When Cs$_3$SbO$_3$ (space group P2$_1$3) (T = 300 K) is calculated with r2SCAN+rVV10, the phonon frequency at 50% of cumulative κ$_{lat}$ (grain size 100 nm) is 23 1/cm and the phonon frequency at 90% of cumulative κ$_{lat}$ (grain size 100 nm) is 62 1/cm. We ran r²SCAN on SrIn$_5$Al (space group P4/mmm) and found that its ε$_2$^inter(0.5 eV) is 129, its ε$_2$^inter(0.75 eV) is 56, its ε$_2$^inter(1 eV) is 42, its ε$_2$^inter(1.25 eV) is 36, its ε$_2$^inter(1.5 eV) is 28 and its ε$_2$^inter(2 eV) is 16. When C$_7$H$_6$BrNO (space group P2$_1$2$_1$2$_1$) is calculated with r2SCAN+rVV10, the average QTAIM atomic volume of C is 10.4 Å^3, the average QTAIM atomic volume of H is 5.4 Å^3, the average QTAIM atomic volume of O is 14.9 Å^3, the average QTAIM atomic volume of N is 13.2 Å^3 and the average QTAIM atomic volume of Br is 35.7 Å^3. When Tl$_4$PbTe$_3$ (space group I4/mcm) (lattice parameters and atomic positions from r2SCAN+rVV10) is calculated with DD-RSH-CAM (remark: without spin–orbit coupling, which may invert its bands), the theoretical electronic band gap is 0.19 eV. Experiment gives it a band gap of 0.19 eV (tetragonal, single crystal, ellipsometry / UV-vis diffuse reflectance).